Computed values

Calculations on Al6Ge5 (R-3c) with HSE yield a BTE-calculated κ_latt in the direction of easiest heat flow at 300 K (DFT-HSE06) of 7.03 W/(m·K).
With PBEsol+DMFT, we obtain for FeCuGa2 (P4/mmm) a largest persistent d-electron local moment in the paramagnet of 1.052 μ_B, a maximum equal-time d-shell moment of 1.916 μ_B and a m*/m_band of 2.676.
With r2SCAN+rVV10, we obtain for Sn3Ge8Pb (P3m1) a V/N of 26.9 A^3/atom.
Calculations on Ti2ZrPb3O9 (Pmm2) with r²SCAN yield a spontaneous polarization of 100 μC cm⁻², a switching energy barrier ΔE (upper limit) of 43.8 meV/atom, a polar double-well depth (upper bound) of 43.8 meV/atom, an upper limit of the intrinsic coercive field of 7.9 MV/cm and an energy difference ΔE (non-polar reference minus polar structure) of 43.8 meV/atom.
Calculations on CaEuU2O8 (R-3m) with r²SCAN yield a net magnetic moment μ of 0.58 Bohr magnetons per atom.
Calculations on HfAl2O5 (Cmcm) with GGA-PBEsol yield an ε_∞ (isotropic average) of 3.557 and an orientationally averaged refractive index in the long-wavelength limit of 1.886.
With HSE, we obtain for Be2Si2AsP3 (C2) a calculated band-gap energy of 1.68 eV.
Calculations on NbRhNiO6 (P4_2nm) with HSE yield an ε_inf of 11.3, a RI of 3.35, a birefringence magnitude of 0.142, a sub-bandgap reflectance of 0.292 and an optical polarizability of 17.9 Å³ per formula unit.
With HSE06 with independent particles, at long wavelengths, we obtain for CdBaPF (P4/nmm) (wavelength: 589) a HSE06 independent-particle refractive index in the long-wavelength limit of 2.56 and a Δn(ω→0) (IPA on HSE06 bands) of 0.172.
With r²SCAN, we obtain for HgCd2 (I4/mmm) an orbital-resolved DOS at E_F for Hg 5d (eV⁻¹ per Hg atom) of 0.008 and an orbital-resolved DOS at E_F for Cd 4d (eV⁻¹ per Cd atom) of 0.003.
Calculations on CaBa2Te2 (P4/mbm) with r2SCAN+rVV10 yield a nearest-neighbour bond length d(Ca–Te) of 3.36 Å and a nearest-neighbour bond length d(Ba–Te) of 3.40 Å.
Calculations on SnGa6Te10 (C2) with r2SCAN+rVV10 shifted to the HSE06 gap yield a refractive index in the long-wavelength limit of 3.16, an ε_inf of 10.0, a real part of the complex refractive index at 589 nm of 3.75, a zero-frequency electronic birefringence Δn(0) of 0.087, a double refraction for 589 nm light of 0.212 and a direct optical absorption onset E_onset at 1 μm⁻¹ of 1.54 eV.
Calculations on Cu2CeNa2Se4 (C2/m) with r2SCAN shifted to the HSE06 gap yield a calculated absorption onset energy minus bandgap of 0.15 eV, a direct optical absorption onset E_onset at 10 μm⁻¹ of 1.83 eV, a direct-transition absorption coefficient α(589 nm) of 15 per μm and a theoretical maximum power conversion efficiency of a 0.5 μm thick solar cell from direct absorption of 25.4 %.
With GGA-PBEsol, we obtain for Ba2Ca2As2O (I4/mmm) a V/N of 26.1 A^3/atom.
With PBEsol+DMFT, we obtain for Fe3HoB2 (P6/mmm) a largest persistent d-electron local moment in the paramagnet of 0.654 μ_B, a maximum equal-time d-shell moment of 1.819 μ_B and a m*/m_band of 1.851.
Calculations on alpha-mercury(I) molybdate with GW (G0W0 from r2SCAN) yield a QP renormalization factor Z_VBM of 0.77 and a Z_CBM of 0.78.
With r2SCAN+rVV10, we obtain for Fr3Sb2Br9 (P-3m1) a VB1–VB2 splitting of 1.28 eV.
With r²SCAN, we obtain for La2RhCu (P21/m) a La 5d PDOS per atom integrated over occupied states of 2.2, an E_F-referenced center of mass of the occupied La 5d partial DOS of -2.05 eV, a La 4f PDOS per atom integrated over occupied states of 0.2, an E_F-referenced center of mass of the occupied La 4f partial DOS of -1.91 eV, a Rh 4d PDOS per atom integrated over occupied states of 8.4 and an E_F-referenced center of mass of the occupied Rh 4d partial DOS of -2.37 eV.
Calculations on Cr4CP3 (C2) with PBEsol+DMFT yield a largest persistent d-electron local moment in the paramagnet of 0.362 μ_B, a maximum equal-time d-shell moment of 1.961 μ_B and a m*/m_band of 1.328.
Calculations on VTi7Si8O28 (C2) with r2SCAN+U (remark: the magnetic order is undecided) yield a site magnetic moment (max.) of 1.57 μ_B, a spontaneous magnetization of 0.00 T and an E(lowest non-FM order) − E(FM) of -8 meV per magnetic atom.
Calculations on SnInAgY (Pmmm) with r²SCAN yield a K_0 of 70 GPa.
Calculations on Bi2Sn9Ba3 (Immm) with r²SCAN yield a real part of the relative permittivity at 633 nm of -5.7 and an imaginary dielectric function ε_2(633 nm) of 29.
Calculations on magnesium ditantalate (C2/m) (cell parameters taken from MgV2O6) with HSE06+BSE yield a binding energy of the lowest zero-momentum exciton of 1.811 eV, a first bright exciton energy E_X of 4.265 eV, a R(589 nm) of 10.37 % and a real part of the complex refractive index at 589 nm of 1.950. Measurements on unstrained MgTa2O6 (P42/mnm) find a refractive index of 2.18 (along c, direct focusing in a polarizing microscope).
Calculations on SnAl2O4F2 (Pnma) with r²SCAN yield an Al 3p PDOS per atom integrated over occupied states of 0.6, an occupied Al 3p band centre relative to the VBM of -3.89 eV, a Sn 5s PDOS per atom integrated over occupied states of 0.6, an occupied Sn 5s band centre relative to the VBM of -6.14 eV, a Sn 5p PDOS per atom integrated over occupied states of 0.9 and an occupied Sn 5p band centre relative to the VBM of -3.42 eV.
Calculations on PtPdLaCa (F-43m) with r²SCAN yield an intensity reflection coefficient at 450 nm of 40 %, an intensity reflection coefficient at 550 nm of 52 %, an intensity reflection coefficient at 633 nm of 47 % and an intensity reflection coefficient at 650 nm of 47 %.
With r2SCAN+U, we obtain for Ca2NiPtO6 (P21/c) a 46 component of the elastic stiffness tensor in Voigt notation of 3.1 GPa.
With HSE, we obtain for Rb2WS4 (Pnma) a calculated band-gap energy of 2.76 eV.
Calculations on Fe2NiCl6 (C2) with r2SCAN+U+rVV10 yield a net magnetic moment μ of 0.00 Bohr magnetons per atom.
With r2SCAN+rVV10, we obtain for AuCeRbTe3 (Cmcm) a conduction-band effective mass of 43.00 m_e.
With r²SCAN, we obtain for hcp yttrium a K_0 of 42 GPa. Experiment gives it a bulk modulus of 40 GPa (hcp, equation of state fit).
Calculations on PaHSeI (R3m) with r2SCAN+rVV10 yield a density of electronic states at ε_F of 0.47 per eV per atom.
Calculations on C vacancy in SiC (P3m1) (site 1c at 2/3 1/3 0.95) with r2SCAN with HSE06 band edges yield a trap level E_t − E_v (2+/1+) of 1.62 eV, a trap depth E_c − E_t (2+/1+) of 1.01 eV, a trap level E_t − E_v (1+/0) of 1.88 eV and a trap depth E_c − E_t (1+/0) of 0.75 eV.